{"compound": "monoclinic HgCu2Cs2Cl6", "space_group": "C2/m", "method": "r2SCAN+rVV10", "electric field gradient Vzz at Cs [×10²¹ V/m²]": 1.71, "Cs quadrupolar asymmetry parameter ηQ": 0.25, "absolute value of eQV_zz/h at the cesium nucleus [MHz]": 0.142, "highest ν_NQR(Cs) [MHz]": 0.030, "electric field gradient Vzz at Cu [×10²¹ V/m²]": 10.9, "Cu quadrupolar asymmetry parameter ηQ": 0.04}
{"compound": "orthorhombic IrCa2BaO5", "space_group": "Immm", "method": "r2SCAN", "⟨V_Bader⟩(Ba) [Å^3]": 23.0, "⟨V_Bader⟩(Ca) [Å^3]": 11.8, "⟨V_Bader⟩(Ir) [Å^3]": 11.6, "⟨V_Bader⟩(O) [Å^3]": 13.4}
{"compound": "RbSrOs2O8", "space_group": "C2/m", "method": "HSE06", "max abs(m) in Os atomic spheres [μB]": 0.14}
{"compound": "tetragonal AgYTe2", "space_group": "P-42_1m", "system": "Fe substituting for Y", "method": "r2SCAN+rVV10 with HSE06 band edges", "remark": "further charges may be stable", "no. of unpaired e⁻ (charge 0)": 5, "no. of unpaired e⁻ (charge -1)": 4, "no. of unpaired e⁻ (charge -2)": 3}
{"compound": "In2O3", "space_group": "Pbca", "system": "(011) surface, ending in half a plane of O over In (out of In2O), InO (out of In2O), half a plane of O and In, from the bulk band edges", "measured": "In2O3 (Ia-3): surface electron affinity = 4.5 eV", "method": "HSE06", "surface electron affinity (EA) [eV]": 4.7}
{"compound": "monoclinic LaOHBr2", "space_group": "P2_1/m", "method": "r2SCAN+rVV10", "effective mass of electrons [mₑ]": 1.50}
{"compound": "rhombohedral In2CeNaBr6", "space_group": "R3", "method": "r2SCAN+U", "magnetic moment [μB/atom]": 0.1}
{"compound": "Gd3AlO6", "space_group": "Cmc21", "method": "PBEsol ΔSCF, scaled to measurement", "est. first 4f-to-5d transition energy of Ce(III) in absorption [eV]": 3.08}
{"compound": "BaPd4Ga4", "space_group": "I4/m", "method": "r2SCAN", "⟨V_Bader⟩(Ba) [Å^3]": 28.2, "⟨V_Bader⟩(Pd) [Å^3]": 20.2, "⟨V_Bader⟩(Ga) [Å^3]": 16.7}
{"compound": "rhombohedral Sn3MgS2Se2", "space_group": "R-3m", "method": "HSE06", "electronic DOS in a window of about ±0.2 eV centered on the Fermi energy [states/eV per atom]": 0.021}
{"compound": "rhombohedral Au6BaGe3", "space_group": "R3", "method": "r2SCAN", "electric field gradient Vzz at Ba [×10²¹ V/m²]": -4.39, "Ba quadrupolar asymmetry parameter ηQ": 0.00, "absolute value of eQV_zz/h at the barium nucleus [MHz]": 25.1, "highest ν_NQR(Ba) [MHz]": 12.5}
{"compound": "half-Heusler SnPtTi", "system": "n-type carriers", "method": "r2SCAN with spin–orbit coupling", "remark": "The undoped crystal's own electrons and holes change the coefficient by 10 μV/K or more up to 10¹⁸ per cm³ at 600 K and up to 10¹⁹ at 900 K, and the second set's often at heavier doping and lower temperature too. Those values hang on the gap, and on giving electrons and holes the same relaxation time", "Seebeck coefficient S at T = 600 K and doping concentration 1e+18 cm⁻³ [μV/K]": -742, "Seebeck coefficient S at T = 600 K and doping concentration 1e+19 cm⁻³ [μV/K]": -555, "Seebeck coefficient S at T = 600 K and doping concentration 1e+20 cm⁻³ [μV/K]": -360, "Seebeck coefficient S at T = 600 K and doping concentration 1e+21 cm⁻³ [μV/K]": -184}